MoPtNi2 (space group I4/mmm, no. 139) by DFT (r2SCAN) => lattice constant a 3.743 Å, lattice constant c 7.344 Å, density 13.18 g/cm³, mean distance to the nearest neighbour 2.622 Å
CsCr5S8 (space group C2/m, no. 12), P = 0.5 GPa by DFT (r2SCAN) => lattice constant a 18.04 Å, lattice constant b 3.509 Å, lattice constant c 8.816 Å, density 4.000 g/cm³, mean distance to the nearest neighbour 2.450 Å, mean distance from the S site to its first shell of neighbours 2.426 Å [experimental value: CsCr5S8 (C2/m): a = 17.915, b = 3.464, c = 8.732 Å (diffraction, on the paper's own axes)]
A15 Nb3Te by DFT (r2SCAN) => lattice constant a 5.266 Å, density 9.240 g/cm³, mean distance to the nearest neighbour 2.711 Å, mean distance from Te to its 12 nearest neighbours 2.944 Å [experimental value: a = 5.261 Å]
ScTiGe4 (space group Amm2) by DFT (r2SCAN) => lattice constant a 3.726 Å, lattice constant b 3.746 Å, lattice constant c 14.77 Å, density 6.175 g/cm³, mean distance to the nearest neighbour 2.635 Å, shortest distance between two atoms 2.531 Å
Li2CdSiTe4 (space group I-42m, no. 121) by hybrid DFT (HSE06) => lattice constant a 6.213 Å, lattice constant c 12.63 Å, density 4.531 g/cm³, mean distance to the nearest neighbour 2.614 Å, shortest distance from Li to its first shell of neighbours 2.726 Å, longest distance from Li to its first shell of neighbours 2.726 Å
MnPt4Ni3 (space group I4/mmm, no. 139) by DFT-PBEsol => lattice constant a 3.800 Å, lattice constant c 14.43 Å, density 16.11 g/cm³, mean distance to the nearest neighbour 2.606 Å, mean distance from Pt to its 12 nearest neighbours 2.643 Å
Ge by r2SCAN+D4 => lattice constant a 5.654 Å [experimental value: a = 5.65 Å (experimental reference value)]
hP12-WB2 by optB88-vdW => lattice constant a 3.016 Å, lattice constant c 14.134 Å [experimental value: a = 2.983, c = 13.879 Å (X-ray diffraction)]